[r2SCAN+U] monoclinic MnV3O8 (C2, No. 5): energy above hull = 90 meV/atom, density = 2.03 g/cm³
[DFT-r2SCAN] orthorhombic tungstic oxide (Cmcm, No. 63): energy above hull = 0.0 meV/atom, cohesive energy = 6.43 eV/atom, density = 6.88 g/cm³, formation energy with spin-orbit coupling = -2.293 eV/atom; vs experimental value: WO3 (P21/c): cohesive energy 2439.8 kJ/mol (enthalpy of atomisation at 298.15 K), density 7.16 g/cm³, formation enthalpy -842.9 kJ/mol, or -2.184 eV/atom
[DFT-r2SCAN] ZrNbO4F (P2221): energy above hull = 37 meV/atom, cohesive energy = 6.82 eV/atom, density = 4.75 g/cm³
[r2SCAN+U] Ba3MnTa4O15 (P4/mbm): energy above hull = 24 meV/atom, density = 7.70 g/cm³, formation energy with spin-orbit coupling = -3.172 eV/atom
[DFT-r2SCAN] orthorhombic TlEuMo2O8 (Pbcn, No. 60): energy above hull = 0.0 meV/atom, cohesive energy = 5.48 eV/atom, density = 5.79 g/cm³, formation energy with spin-orbit coupling = -2.285 eV/atom
[DFT-r2SCAN] monoclinic Al2GeO4(OH)2 (C2/c, No. 15): energy above hull = 7 meV/atom, cohesive energy = 5.28 eV/atom, density = 3.81 g/cm³
[r2SCAN+rVV10] orthorhombic RbNaCaCl4 (Imma, No. 74): energy above hull = 92 meV/atom, cohesive energy = 3.76 eV/atom, density = 2.23 g/cm³
[r2SCAN+U] triclinic RaCo(SO4)2 (P-1, No. 2): energy above hull = 20 meV/atom, density = 4.57 g/cm³, formation energy with spin-orbit coupling = -2.012 eV/atom
[DFT-r2SCAN] kamchatkite (KCu3O(SO4)2Cl) (Pnma, No. 62): energy above hull = 0.0 meV/atom, cohesive energy = 4.15 eV/atom, density = 3.54 g/cm³; vs experimental value: KCu3O(SO4)2Cl (kamchatkite, Pna21): density 3.48 g/cm³ (measured specific gravity)
[DFT-r2SCAN] monoclinic TaSbO5 (C2/c, No. 15): energy above hull = 13 meV/atom, cohesive energy = 5.79 eV/atom, density = 7.46 g/cm³, formation energy with spin-orbit coupling = -2.249 eV/atom
[r2SCAN+U] RaSrMnAmO6 (F-43m): energy above hull = 75 meV/atom, density = 8.39 g/cm³, formation energy with spin-orbit coupling = -2.813 eV/atom
[r2SCAN+U] rhombohedral Cs2ZnNiF6 (R-3m, No. 166): energy above hull = 11 meV/atom, density = 5.27 g/cm³
[DFT-r2SCAN] tetragonal AgPbSF (P4/nmm, No. 129): energy above hull = 14 meV/atom, cohesive energy = 3.54 eV/atom, density = 8.00 g/cm³, formation energy with spin-orbit coupling = -1.074 eV/atom
[DFT-r2SCAN] orthorhombic Li2MgBr4 (Cmmm, No. 65): energy above hull = 2 meV/atom, cohesive energy = 3.18 eV/atom, density = 3.58 g/cm³
[r2SCAN+rVV10] monoclinic CaLa2I6 (C2/m, No. 12): energy above hull = 28 meV/atom, cohesive energy = 3.85 eV/atom, density = 4.87 g/cm³, formation energy with spin-orbit coupling = -1.675 eV/atom
[DFT-r2SCAN] monoclinic Ag5ScF8 (C2, No. 5): energy above hull = 29 meV/atom, cohesive energy = 3.84 eV/atom, density = 5.98 g/cm³
[r2SCAN+rVV10] C7H12N2O3 (P-1): energy above hull = 149 meV/atom, cohesive energy = 4.55 eV/atom, density = 1.44 g/cm³
[r2SCAN+rVV10] rhombohedral MgIn2I6 (R3, No. 146): energy above hull = 51 meV/atom, cohesive energy = 2.51 eV/atom, density = 4.68 g/cm³, formation energy with spin-orbit coupling = -0.734 eV/atom
[r2SCAN+rVV10] monoclinic RbPuGeS3 (P2_1/m, No. 11): energy above hull = 84 meV/atom, cohesive energy = 4.35 eV/atom, density = 4.81 g/cm³, formation energy with spin-orbit coupling = -1.358 eV/atom
[DFT-r2SCAN] orthorhombic TlCuInF6 (Imma, No. 74): energy above hull = 36 meV/atom, cohesive energy = 3.80 eV/atom, density = 5.35 g/cm³, formation energy with spin-orbit coupling = -2.258 eV/atom
[r2SCAN+U] triclinic Li6V5O12 (P1, No. 1): energy above hull = 48 meV/atom, density = 3.94 g/cm³
[r2SCAN+rVV10] LiHgSBr (Pmma): energy above hull = 38 meV/atom, cohesive energy = 2.68 eV/atom, density = 5.23 g/cm³, formation energy with spin-orbit coupling = -0.953 eV/atom
[r2SCAN+rVV10] monoclinic Rb2LiPaTe4 (P2/m, No. 10): energy above hull = 40 meV/atom, cohesive energy = 3.67 eV/atom, density = 5.28 g/cm³, formation energy with spin-orbit coupling = -1.161 eV/atom
[DFT-r2SCAN] tetragonal YBi2O4Br (P4/mmm, No. 123): energy above hull = 0.0 meV/atom, cohesive energy = 4.85 eV/atom, density = 7.76 g/cm³, formation energy with spin-orbit coupling = -2.064 eV/atom